DFT results

| Formula | Space group | System | observed | Method | Remark | Result |
|---|---|---|---|---|---|---|
| HfZr6In | Amm2 | +1.6% uniaxial strain along [001] | - | r2SCAN | - | D(E) averaged from about 0.4 eV below to about 0.4 eV above E$_F$ 1.167 states/eV per atom; energy difference ΔE with respect to the unstrained lattice 1.993 meV/atom; σ (uniaxial, tension positive) 1.614 GPa |
| Ti3RuCoCu | P4mm | - | - | MS0 | - | D(E) averaged from about 0.4 eV below to about 0.4 eV above E$_F$ 0.827 states/eV per atom |
| orthorhombic Ga$_2$LaPdSi | Imm2, No. 44 | - | - | vdW-DF-C09 | - | D(E) averaged from about 0.4 eV below to about 0.4 eV above E$_F$ 0.284 states/eV per atom |
| hexagonal GeNi$_7$ | P-6m2, No. 187 | - | - | PBEsol | - | D(E) averaged from about 0.4 eV below to about 0.4 eV above E$_F$ 1.399 states/eV per atom; spin polarisation of the electronic states near the Fermi level -37.42 %; maximum site-projected spin moment 0.560 μ_B |
| orthorhombic Ir$_3$O$_8$W | Immm, No. 71 | - | - | PBEsol | - | D(E) averaged from about 0.4 eV below to about 0.4 eV above E$_F$ 0.398 states/eV per atom; spin polarisation of the electronic states near the Fermi level 8.59 %; isotropic shear modulus μ (Hill approximation) 87.09 GPa; VRH Young's modulus 237.4 GPa; maximum phonon frequency at Γ (simulation cell) 774.9 cm^-1; maximum site-projected spin moment 0.327 μ_B |
| tetragonal Pb$_3$U | P4/mmm, No. 123 | - | Pb3U (Pm-3m): ordered moment = 1.7 μB (for U, roughly) | PBEsol | - | D(E) averaged from about 0.4 eV below to about 0.4 eV above E$_F$ 1.876 states/eV per atom; maximum site-projected spin moment 2.351 μ_B |
| Ir3S2Te4 | C2/m | - | - | LDA | - | D(E) averaged from about 0.4 eV below to about 0.4 eV above E$_F$ 0.231 states/eV per atom |
| niobium metal (Nb) | - | - | - | optPBE-vdW | - | D(E) averaged from about 0.4 eV below to about 0.4 eV above E$_F$ 1.441 states/eV per atom |
| monoclinic Ni$_3$Si$_4$Ti | Pm, No. 6 | - | - | HSE06 | - | D(E) averaged from about 0.4 eV below to about 0.4 eV above E$_F$ 0.354 states/eV per atom |
| MgY2Zn2Cd2 | P1 | - | - | HSE03 | - | D(E) averaged from about 0.4 eV below to about 0.4 eV above E$_F$ 0.507 states/eV per atom |
| Pt5S2Se6Te2 | Cm | neutral Pt vacancy (next to 4 Se and 2 Te), 30-atom cell | - | GFN1-xTB (tight binding) | - | D(E) averaged from about 0.4 eV below to about 0.4 eV above E$_F$ 0.404 states/eV per atom |
| Hf3Ti2NbCoSb2 | Amm2 | - | - | OFR2 | - | D(E) averaged from about 0.4 eV below to about 0.4 eV above E$_F$ 0.718 states/eV per atom; mixing energy relative to Hf$_3$Ti$_3$CoSb$_2$ and Hf$_3$Nb$_3$CoSb$_2$ in the P-62m structure -5.160 meV/atom |
| trigonal N$_3$TaW$_2$ | P3m1, No. 156 | neutral tungsten monovacancy (site 1 of 4), 48-atom simulation cell | - | OFR2 | - | D(E) averaged from about 0.4 eV below to about 0.4 eV above E$_F$ 0.486 states/eV per atom |
| monoclinic O$_8$Sc$_2$V$_3$ | C2/m, No. 12 | - | - | r2SCAN | - | D(E) averaged from about 0.4 eV below to about 0.4 eV above E$_F$ 0.235 states/eV per atom; spin polarisation of the electronic states near the Fermi level 99.47 %; maximum site-projected spin moment 1.480 μ_B |
| orthorhombic Cd$_3$Co$_2$FeRh$_3$Sc$_3$ | Imm2, No. 44 | - | - | PBEsol | - | D(E) averaged from about 0.4 eV below to about 0.4 eV above E$_F$ 0.898 states/eV per atom; spin polarisation of the electronic states near the Fermi level -45.42 %; maximum phonon frequency at Γ (simulation cell) 243.2 cm^-1; maximum site-projected spin moment 2.543 μ_B; mixing energy relative to ScRhFeCd and ScRhCoCd in the F-43m structure -8.515 meV/atom |
| La2Cu2Ga | P4/mbm | In substituting for Ga, 1 in 6 | - | PBEsol | - | D(E) averaged from about 0.4 eV below to about 0.4 eV above E$_F$ 0.755 states/eV per atom |
| AlB2-type MgB2 | P6/mmm | Zr substituting for Mg, 6.25% Zr | - | r2SCAN | - | D(E) averaged from about 0.4 eV below to about 0.4 eV above E$_F$ 0.198 states/eV per atom |
| monoclinic Mg$_5$O$_6$Ta | C2/m, No. 12 | - | - | r2SCAN | doubtful: a missing or small moment may come from starting with too little spin, or none | D(E) averaged from about 0.4 eV below to about 0.4 eV above E$_F$ 0.412 states/eV per atom; isotropic shear modulus μ (Hill approximation) 89.89 GPa; VRH Young's modulus 227.0 GPa |
| triclinic Au$_2$Ni$_5$Rh$_4$ | P-1, No. 2 | - | - | HISS | - | D(E) averaged from about 0.4 eV below to about 0.4 eV above E$_F$ 0.293 states/eV per atom; spin polarisation of the electronic states near the Fermi level -30.86 %; maximum site-projected spin moment 1.192 μ_B |
| triclinic CuW | P-1, No. 2 | - | - | r2SCAN | - | D(E) averaged from about 0.4 eV below to about 0.4 eV above E$_F$ 0.606 states/eV per atom; Drude plasma energy ħω_p averaged over directions 5.089 eV; product of resistivity and electron mean free path, averaged over directions 10.32 10⁻¹⁶ Ω m² |
| AlC$_2$Zr$_3$ MAX phase | P6$_3$/mmc, No. 194 | antimony at the zirconium position (6-fold site), 1 in every 18 substituted | - | LDA | - | D(E) averaged from about 0.4 eV below to about 0.4 eV above E$_F$ 0.367 states/eV per atom |
| monoclinic nickel monoboride (NiB) | P2$_1$/m, No. 11 | - | - | HSE06 | - | D(E) averaged from about 0.4 eV below to about 0.4 eV above E$_F$ 0.200 states/eV per atom; maximum phonon frequency at Γ (simulation cell) 805.9 cm^-1 |
| monoclinic Co$_3$Si$_5$Zr$_2$ | C2/c, No. 15 | neutral cobalt-on-silicon antisite defect (site 2 of 3), 40-atom simulation cell | - | r2SCAN | - | D(E) averaged from about 0.4 eV below to about 0.4 eV above E$_F$ 0.376 states/eV per atom; spin polarisation of the electronic states near the Fermi level -4.88 %; net spin magnetic moment per cell 3.764 μ_B; maximum site-projected spin moment 1.520 μ_B |
| monoclinic Al$_3$Ru$_8$Ti$_5$ | P2/m, No. 10 | neutral ruthenium monovacancy (next to 6 Ru and 8 Ti), 32-atom simulation cell | - | r2SCAN | - | D(E) averaged from about 0.4 eV below to about 0.4 eV above E$_F$ 0.470 states/eV per atom |